Simulation summary

brannerite-type zinc metavanadate, Zn interstitial ($\mathrm{Zn_{i}}$), defect formation energy minimized over growth conditions by r2SCAN with HSE06 band edges (remark: further charges may be stable) → midgap formation energy 0.72 eV
wurtzite BeO (space group P63mc), B on Be's site next to F on O's site by HSE06 (remark: B_Be–F_O(-4) can rearrange into a lower defect; B_Be–F_O(-4) may not be converged; B_Be–F_O can rearrange into a lower defect; shallow levels aren't counted) → minimum stable charge -4 e
tetragonal Al$_{5}$CuTi (space group P4/mmm) by EAM (force field) (remark: doubtful: it relaxed to a cell whose proportions differ from the given one's by over 8%) → mean atomic volume 17.4 Å3/atom
triclinic Ag$_{3}$VS$_{3}$O$_{12}$ (space group P$\bar{1}$) by r2SCAN → calculated density 4.54 g/cc, cohesive energy E$_{c}$ 4.31 eV atom⁻¹
CrTiF₆ (space group I4/mmm) by r2SCAN+U → principal component of the electric field gradient at the chromium site -8.69 ×10²¹ V/m², EFG asymmetry (Cr) 0.01, abs(C$_{Q}$) for Cr 31.5 MHz, highest ν$_{NQR}$(Cr) 15.8 MHz, principal component of the electric field gradient at the titanium site -4.30 ×10²¹ V/m², EFG asymmetry (Ti) 0.00
monoclinic C$_{8}$H$_{5}$NO$_{6}$ (space group C2/c) by r2SCAN+rVV10 → first-order pressure coefficient of the electronic gap -33.7 meV/GPa, theoretical hydrostatic deformation potential of the gap (dE_g/dlnV) 0.50 eV, theoretical volume deformation potential of the minimum direct band gap 1.36 eV, incompressibility K 14.9 GPa
V$_{1.333}$Ti$_{3.667}$Te$_{4}$ (space group I4/m), random solid solution by HSE06 → theoretical energy band gap 0.77 eV
tetragonal AlIr$_{4}$La$_{2}$Ge$_{3}$ (space group P$\bar{4}$m2) by r2SCAN → number of electrons in occupied 3p states per Al atom 1.9, DOS-weighted average of E − E$_{F}$ over occupied Al 3p states -3.91 eV, number of electrons in occupied 4s states per Ge atom 1.3, DOS-weighted average of E − E$_{F}$ over occupied Ge 4s states -9.50 eV, number of electrons in occupied 4p states per Ge atom 2.8, DOS-weighted average of E − E$_{F}$ over occupied Ge 4p states -4.02 eV
rhombohedral ThCe$_{3}$K$_{3}$Se$_{8}$ (space group R$\bar{3}$m) by r2SCAN+rVV10 → principal component of the electric field gradient at the potassium site -1.01 ×10²¹ V/m², EFG asymmetry (K) 0.21, abs(C$_{Q}$) for K 1.47 MHz, highest ν$_{NQR}$(K) 0.741 MHz, principal component of the electric field gradient at the thorium site 12.1 ×10²¹ V/m², EFG asymmetry (Th) 0.00
orthorhombic FeScO$_{3}$ (space group Amm2) by AM05 (remark: not the ground state) → near-Fermi-level density of states (DOS, window half-width ≈ 0.2 eV) 0.356 states/eV per atom, spin polarization around the Fermi energy -42.63 %, largest local spin magnetic moment μ$_{spin}$ 3.732 Bohr magnetons; vs observed: FeScO3 (R3c): ordered moment 3.71 μB (for Fe, roughly, at 5 K)
orthorhombic Hf$_{3}$GeO (space group Cmcm), +1.2% uniaxial deformation along [100] by PBEsol → mean atomic volume 15.9 Å3/atom
CsHg(SO4)2 (space group P-3) by HSE06 → maximum absolute site-projected moment within O spheres 0.12 Bohr magnetons, maximum absolute site-projected moment within Hg spheres 0.10 Bohr magnetons
tetragonal Al$_{2}$ZnGeN$_{4}$ (space group I$\bar{4}$2m) by r2SCAN → electron polaron coupling constant α 0.580, conduction-band polaron binding energy 58 meV, electron polaron mass 0.31 m₀, hole Fröhlich coupling constant 1.29, hole polaron binding energy 129 meV
orthorhombic MgB$_{4}$ (magnesium tetraboride) (space group Pnma), window: 700 1400 by LDA (remark: with a line 95% as strong at 969 cm⁻¹) → position of the strongest Raman peak between 700 and 1400 cm⁻¹ 1143 cm-1
trigonal Li$_{14}$P$_{2}$O$_{3}$N$_{6}$ (space group P$\bar{3}$) by r2SCAN → energy above hull (E$_{hull}$) 0.0 meV per atom, cohesive energy E$_{c}$ 3.93 eV atom⁻¹, calculated density 2.21 g/cc
tetragonal InPt$_{4}$Sr$_{2}$As$_{3}$ (space group P$\bar{4}$m2) by r2SCAN → partial DOS of Sr 4d states at E$_{F}$ per eV and Sr atom 0.41, partial DOS of Pt 5d states at E$_{F}$ per eV and Pt atom 0.47, partial DOS of In 5s states at E$_{F}$ per eV and In atom 0.089, partial DOS of In 5p states at E$_{F}$ per eV and In atom 0.42, partial DOS of As 4s states at E$_{F}$ per eV and As atom 0.068, partial DOS of As 4p states at E$_{F}$ per eV and As atom 0.50
Cd3VCl8 (space group R-3m) by r2SCAN+U+rVV10 → net spin moment 0.00 μB/atom
Cd3SeSTe (space group C2221) by SevenNet-l3i5+D3(BJ) (machine-learned potential) → B$_{0}$ 49 GPa
monoclinic Au$_{2}$Ir$_{3}$La$_{6}$ (space group C2/m), (001) surface plane, a half-occupied layer of Au termination above 3 La by r2SCAN → half the trace of the surface stress tensor (tensile positive) 0.0 N/m
cubic Zn$_{4}$B$_{6}$O$_{12}$S (space group I$\bar{4}$3m) by r2SCAN → mean atomic volume 9.6 Å3/atom; vs observed: volume 9.69 Å³/atom (280 K, diffraction)
cubic WVTi$_{2}$ (space group Fm$\bar{3}$m) by HSE06 → lowest Γ-point phonon frequency excluding acoustic modes (imaginary reported as negative) 152.6 cm-1
2-manganese tetraphosphide (space group P$\bar{1}$), H interstitial ($\mathrm{H_{i}}$) by r2SCAN with HSE06 band edges → donor level (+1/0) above E$_{v}$ 0.90 eV, donor level (+1/0) below E$_{c}$ 0.64 eV, acceptor level (0/-1) above E$_{v}$ 1.41 eV, acceptor level (0/-1) below E$_{c}$ 0.13 eV
trigonal NaRbTeF$_{6}$ (space group P312) by r2SCAN → electron effective mass m* 1.60 m₀
orthorhombic SnMgBa (space group Pnma) by r2SCAN → mean on-site interatomic force constant (IFC) for Ba 53 N/m, mean on-site interatomic force constant (IFC) for Mg 51 N/m, mean on-site interatomic force constant (IFC) for Sn 67 N/m
rhombohedral Pt$_{3}$Y$_{2}$Ge (space group R$\bar{3}$m) by r2SCAN (remark: metallic, and in good metals electrons carry most of the heat) → ratio of bulk modulus to shear modulus 2.22, longitudinal wave speed c$_{L}$ 4.51 km s⁻¹, transverse sound velocity 2.39 km s⁻¹, average sound velocity 2.67 km s⁻¹, Debye characteristic temperature 301 K, minimal lattice thermal conductivity (k$_{min}$) 0.74 W m⁻¹ K⁻¹
rhombohedral Zr$_{4}$HgN$_{3}$ (space group R$\bar{3}$m) by r2SCAN → B$_{0}$ 188 GPa
Cu3AsS3 (space group C2/c) by r2SCAN+SOC → E$_{g}$ (r2SCAN+SOC) 1.03 eV; vs observed: Cu3AsS3 (I-43m): band gap 1.0 eV (approximate)
amorphous silicon aluminum oxynitride (Al/(Si+Al) = 0.12, N/(N+O) = 0.37) by r2SCAN+rVV10 (remark: a learned potential made the glass) → mass density (ρ) 2.71 g/cc
monoclinic FrP$_{2}$IO$_{8}$ (space group C2/m) by r2SCAN → electron effective mass m* 1.10 m₀
NaCl-type HoAs (100) grown on cubic ScN (100) by r2SCAN+rVV10 (remark: this method failed a lab check: work of separation) → work of separation W$_{sep}$ 0.741 J/m²
cubic AlTaCo$_{2}$ (space group Fm$\bar{3}$m), (331) surface plane by r2SCAN → surface energy 3.02 J/m²
rhombohedral MgY$_{4}$ (space group R$\bar{3}$m) by r2SCAN → partial DOS of Y 4d states at E$_{F}$ per eV and Y atom 0.80